Computed values

We ran r2SCAN on intermetallic ScTi2Zn9 (R-3m, No. 166) (remark: metallic, and in good metals electrons carry most of the heat) and found that its bulk modulus divided by modulus of rigidity is 1.53, its longitudinal wave speed cL is 5.48 km/s, its transverse wave speed cT is 3.24 km/s, its average sound velocity is 3.59 km/s, its TD is 432 K and its minimum phonon thermal conductivity is 1.1 W m⁻¹ K⁻¹.
We ran r2SCAN on yttrium platinum aluminum germanide (YPtAl4Ge2) (R-3m, No. 166) (remark: metallic, and in good metals electrons carry most of the heat) and found that its bulk modulus divided by modulus of rigidity is 1.61, its longitudinal wave speed cL is 5.53 km/s, its transverse wave speed cT is 3.22 km/s, its average sound velocity is 3.58 km/s, its TD is 396 K and its minimum phonon thermal conductivity is 0.92 W m⁻¹ K⁻¹.
As measured, LaRu4Sb12 (Im-3) has a Debye temperature of 275 K (single crystal, calorimetric, relaxation calorimetry). When lanthanum ruthenium antimonide (LaRu4Sb12) (Im-3, No. 204) is calculated with r2SCAN (remark: metallic, and in good metals electrons carry most of the heat), the bulk modulus divided by modulus of rigidity is 1.84, the longitudinal wave speed cL is 4.69 km/s, the transverse wave speed cT is 2.63 km/s, the average sound velocity is 2.93 km/s, the TD is 302 K and the minimum phonon thermal conductivity is 0.67 W m⁻¹ K⁻¹.
We ran r2SCAN on La5MgAg4 (P4/mmm) (remark: metallic, and in good metals electrons carry most of the heat) and found that its bulk modulus divided by modulus of rigidity is 2.93, its longitudinal wave speed cL is 3.26 km/s, its transverse wave speed cT is 1.58 km/s, its average sound velocity is 1.77 km/s, its TD is 173 K and its minimum phonon thermal conductivity is 0.38 W m⁻¹ K⁻¹.